According to r²SCAN+SOC, p-type carriers in CaAu2O4 (I41/a, No. 88) has a largest ratio of power factor to scattering time at 300 K of 9.3 ×10¹⁰ W/(m K² s), a largest ratio of power factor to scattering time at 600 K of 20 ×10¹⁰ W/(m K² s) and a largest ratio of power factor to scattering time at 900 K of 25 ×10¹⁰ W/(m K² s).
According to r²SCAN+rVV10, orthorhombic MgB7 (011) covered by tetragonal ScVO4 (100) has a work of separation (WoS) of 1.41 J m-2, a minimum distance across the interface d_min of 1.44 Å and an interface dipole (ID) of -0.0513 eV.
According to r²SCAN, CaLaMg2Ag4 (R-3m) has a (ρλ)_max (worst transport axis) of 18.8 ×10⁻¹⁶ Ω m².
According to r²SCAN, Cu2InBSe4 (I-4) (remark: signs depend on the cell's orientation) has a piezoelectric strain tensor component d14 of -3.9 pC/N, a piezoelectric strain tensor component d15 of -0.9 pC/N, a piezoelectric strain tensor component d31 of -1.1 pC/N and a piezoelectric strain tensor component d36 of -0.8 pC/N.
According to HSE06+SOC, p-type carriers in rhombohedral copper scandium oxide has a Seebeck coefficient (1e+18 cm⁻³ doping, 900 K) of 872 μV/K, a Seebeck coefficient (1e+19 cm⁻³ doping, 900 K) of 673 μV/K, a Seebeck coefficient (1e+20 cm⁻³ doping, 900 K) of 475 μV/K and a Seebeck coefficient (1e+21 cm⁻³ doping, 900 K) of 275 μV/K.
According to r²SCAN+rVV10, MnP2S8 (P-1, No. 2) has a mean local plus induced spin moment per Mn atom of 3 Bohr magnetons.
At the r²SCAN+rVV10 level, Au (111) on CaTiO3 (001) shows a film–substrate separation of 2.29 Å.
According to r²SCAN, AgZnAsS4 (I-4, No. 82) (remark: without LO-TO splitting) has a highest optical phonon frequency at Γ of 390 cm^-1.
At the GFN1-xTB (tight binding) level, Al3P2As (I-4m2, No. 119) (+1.5% biaxial strain parallel to (001)) shows a minimum optical phonon frequency ω_min at the Γ point (imaginary modes negative) of 85.25 cm^-1.
According to r²SCAN, AgRu(PO4)2 (C2/m, No. 12) has a largest sphere-integrated spin magnetic moment of 1.29 Bohr magnetons.
According to GGA-PBEsol, TiTaGe (I4/mmm, No. 139) has a compression modulus of 158 GPa.
At the r²SCAN level, PdCu4Au (F-43m, No. 216) shows a shear modulus of 51.2 GPa, a Young's modulus of 139 GPa, a Poisson ratio of 0.36, a volumetric mass density of 11.8 g/cm3, a modulus of hydrostatic compression of 162 GPa and an A^U of 0.23.
According to r²SCAN, Yb5Au3 (I4/mcm, No. 140) has a width of the hyperbolic frequency range of 0.00 eV and an absorptive part ε2 of the interband dielectric function averaged from 800 to 2500 nm of 45.
At the r²SCAN level, Sc4AgGa3 (P4/mmm, No. 123) shows a ħΩ_p of 2.9 eV, a root-mean-square Fermi velocity of 0.32 ×10⁶ m/s, a logarithmic moment ωln of the Eliashberg function of 10 meV, a ħω̄_2 of 17 meV, an Eliashberg function moment 2∫ω α²F(ω) dω of 85 meV² and a phonon energy at 50% of the integrated e-ph coupling strength λ of 10 meV.
According to r²SCAN+rVV10, TlIn4I5 (R-3m, No. 166) has a conduction-band effective mass parallel to the ab plane of 0.29 m₀ and an electron effective mass along [001] of 0.30 m₀.
At the r²SCAN+rVV10 level, ZrMo2O7 (P21/c, No. 14) shows a volumetric mass density of 5.61 g/cm3, an energy above the convex hull of competing phases of 35 meV atom⁻¹, an atomisation energy per atom of 6.39 eV atom⁻¹ and a D(EF) of 0.20 per eV per atom.
Experiment gives NiS2 (Pa-3) an ordered moment of 1.205 μB (for Ni, 1.5 K, time-of-flight neutron powder diffraction). At the r²SCAN+rVV10 level, pyrite-type nickel disulphide (Pa-3, No. 205) shows a spin moment per Ni atom of 1.29 Bohr magnetons.
In the lab, ScB2 (P6/mmm) shows a work function of 2.8 eV (Richardson value, stabilized emission, thermionic emission). According to r²SCAN, the (0001) surface of AlB2-type ScB2 (P6/mmm) has a work function of 3.27 eV.
According to SevenNet-l3i5 (machine-learned potential), Sr2RhGaN (P4/mmm, No. 123) has a minimum optical phonon frequency ω_min at the Γ point (imaginary modes negative) of 46.94 cm^-1.
According to r²SCAN, BaCa2MgRh (P4/mmm, No. 123) has a formation energy of -0.22 eV atom⁻¹.
At the r²SCAN level, Cu8Si (I4/mmm, No. 139) shows a phonon cutoff energy of 37 meV.
At the r²SCAN level, CaTiGeO5 (C2/c, No. 15) shows a second-order elastic constant C11 of 180 GPa, a second-order elastic constant C12 of 75.2 GPa, a second-order elastic constant C13 of 61.7 GPa, a second-order elastic constant C22 of 279 GPa, a second-order elastic constant C23 of 85.1 GPa and a second-order elastic constant C33 of 245 GPa.
According to HSE, CaTi(PO4)2 (C2/m, No. 12) has a calculated band gap Eg of 4.08 eV.
At the r²SCAN level, Sc8FeSn2 (Immm, No. 71) (remark: metallic, and in good metals electrons carry most of the heat) shows a Pugh's ductility index (B/G) of 1.70, a vl of 5.21 km/s, a transverse elastic wave velocity vt of 3.00 km/s, a mean sound velocity vm of 3.33 km/s, a Debye temperature of 354 K and a minimum lattice thermal conductivity of 0.79 W/(m K).